Simulation summary

crystal & symmetry & case & theory & remark & result & experiment \\
\hline
CN3Ti4 & Pm-3m, cubic & at a temperature of 300 K & r2SCAN meta-GGA & metallic, and in good metals electrons carry most of the heat; the lattice part leaves out scattering by electrons, so may be too high & electronic part of the thermal conductivity at 300 K derived from the electrical resistivity via the W–F law 43 W/m·K; lattice thermal conductivity 41 W/m·K; lattice thermal conductivity without isotope scattering 44 W/m·K; lattice thermal conductivity κL for 100 nm grains 19 W/m·K; phonon thermal diffusivity 13 mm²/s; heat capacity at constant volume (Cv) 3.10 MJ/(m³ K); heat-capacity-weighted relative anharmonic linewidth (% of phonon frequency) 0.95 & - \\
Al2Ca2S5 & P-3m1, trigonal & - & r²SCAN+rVV10 & - & ρ 2.43 g cm⁻³; E_compound − E_competing phases 105 meV/atom; cohesive energy 4.76 eV per atom & - \\
HoRb4Se8Tm3 & R-3m, rhombohedral & - & r²SCAN+rVV10 & - & atomic volume 29.3 Å^3/atom & - \\
Dy(IO3)3·2H2O & P-1, triclinic & - & r²SCAN+rVV10 & - & elastic constant C45 -3.5 GPa; elastic constant C46 -3.5 GPa; elastic constant C56 1.1 GPa & - \\
Be3Se4Zn & P-43m, cubic & V_Be center & HSE06 hybrid DFT & - & (−/2−) double acceptor level above the valence band 1.09 eV; (−/2−) double acceptor level below the conduction band 2.47 eV & - \\
Be4KP3 & P4/mmm, tetragonal & - & r2SCAN meta-GGA & - & calculated minimum direct band gap 1.28 eV & - \\
silver gallium telluride & P3m1, trigonal & - & HSE06 hybrid DFT & - & density of states within about 0.2 eV of the Fermi energy 0.264 states/eV per atom; average Fermi velocity 4.566 10⁵ m/s & - \\
Hg2Mo2O7 & P-1, triclinic & - & r2SCAN meta-GGA & - & frequency of the most intense IR-active phonon 534 1/cm; highest infrared intensity among the vibrational modes 5208 km/mol; total intensity of the IR-active modes 14297 km/mol; ωLO,max 972 1/cm & - \\
F-43m CuBr(110) on Fd-3m Ge(110) & - & - & r²SCAN+rVV10 with HSE06 band edges & - & valence band offset (CuBr relative to Ge) -1.18 eV; conduction band offset (CuBr relative to Ge) 0.337 eV & the interface of Ge with CuBr: valence band offset 0.7 eV (in size, photoemission), conduction band offset 1.6 eV (CuBr's edge is the higher, photoemission) \\
SrTiO3 & P4mm & - & r2SCAN meta-GGA & - & electron band mass 0.67 m_e & SrTiO3 (Pm-3m): electron mass 1.5 mₑ (a cyclotron mass, at a low temperature, by quantum oscillations, on electron-doped single crystals) \\
BCl2Zr2 & R-3m, rhombohedral & - & r²SCAN+rVV10 & - & mean atoms-in-molecules (AIM) basin volume for Zr 13.2 Å^3; mean atoms-in-molecules (AIM) basin volume for B 17.1 Å^3; mean atoms-in-molecules (AIM) basin volume for Cl 26.2 Å^3 & - \\
InSn7Zr4 & I-4m2, tetragonal & - & r2SCAN meta-GGA & - & bulk modulus 92 GPa & - \\